[r²SCAN+rVV10] orthorhombic CrSeCl in Pmmn: atomic volume = 21.4 Å³/atom
[DFT-PBE] tetragonal Zr2N in P42/mnm, (001) surface, film thickness 8.2 Å: near-Fermi-level density of states (DOS, window half-width ≈ 0.2 eV) = 0.844 states/eV per atom
[DFT-r2SCAN] Lu2YBi3 in P63/mcm: atomic volume = 31.1 Å³/atom
[DFT-r2SCAN] Pd2GaSb in Pmn21: D_calc = 9.40 g/cm3, crystal binding energy relative to isolated atoms = 3.90 eV atom⁻¹, electronic DOS g(EF) = 0.266 per eV per atom
[DFT-HSE06] trigonal Hf2N2S in P-3m1: calculated Eg^dir = 2.99 eV
[DFT-PBE] rhombohedral SrCeN2 in R-3m: atomic volume = 17.4 Å³/atom [expt.: volume = 17.00 Å³/atom (diffraction)]
[DFT-PBE] hexagonal CrN in P63mc: maximum local moment m_max = 0.71 μB, saturation magnetic polarisation Js = 0.06 T, spin polarization ratio at the Fermi energy (absolute value) = 27 % [expt.: CrN (NaCl type): ordered moment = 2.4 μB (for Cr, low temperature, neutron diffraction)]
[BLYP] zinc blende ZnS: atomic volume = 21.2 Å³/atom [expt.: volume = 19.09 Å³/atom (diffraction)]
[PBEsol+DMFT at 600 K, paramagnetic] LuCu3Mn4O12 in Im-3: largest DMFT instantaneous local moment m_inst along the spin quantisation axis = 2.96 μB, largest PM-state long-lived site magnetic moment along one axis calculated with DMFT = 2.7 μB, DMFT gap in the paramagnetic phase = 0.0 eV
[rev-vdW-DF2] monoclinic MnPS3 in C2/m, two-dimensional (2D) nanosheet, 2-layer (remark: not the ground state): energy of cleavage = 0.29 J/m²
[a learned potential, harmonic, on a structure that the potential relaxed and DFT didn't] tetragonal TaMoRuSb in P4/nmm, element: Sb: wavenumber of the lowest-lying q = 0 optical phonon computed with an ML potential (negative for an unstable mode) = 84 cm⁻¹, highest zone-centre mode wavenumber from an ML force field neglecting LO/TO splitting = 256 cm⁻¹, lowest phonon frequency at cell-doubling wavevectors from a machine-learning potential (negative if imaginary) = 58 cm⁻¹, frequency of the most unstable phonon mode with a machine-learned interatomic potential (negative, or 0 if all modes are stable) = 0 cm⁻¹, upper limit of the phonon spectrum predicted by an ML potential = 274 cm⁻¹, MLIP-predicted mean phonon wavenumber = 157 cm⁻¹
[DFT-HSE06] K2CdTe2 in Immm: calculated VBM–CBM gap = 1.13 eV
[r²SCAN+rVV10] tetragonal BaGa2Te4 in I-4: atomic volume = 36.1 Å³/atom
[DFT-r2SCAN] hexagonal Sb2Te: D_calc = 6.22 g/cm3, decomposition energy (negative if stable) = 5 meV per atom, crystal binding energy relative to isolated atoms = 2.52 eV atom⁻¹, electronic DOS g(EF) = 0.05 per eV per atom
[DFT-r2SCAN] hexagonal YNb6Sn6 in P6/mmm: current spin polarization (I_maj − I_min)/(I_maj + I_min) = 0.0 %, smallest principal plasma frequency = 1.89 eV, maximum directional plasma frequency ωp,max = 2.30 eV, electron mean free path–resistivity product λρ_0 = 51.6 10⁻¹⁶ Ω m², (ρλ)_min (best transport axis) = 46.5 10⁻¹⁶ Ω m², ρ × λ (worst-case axis) = 65.8 10⁻¹⁶ Ω m²
[r²SCAN+rVV10] tetragonal CsCuF4 in P4/mmm: D_calc = 4.89 g/cm3, crystal binding energy relative to isolated atoms = 3.66 eV atom⁻¹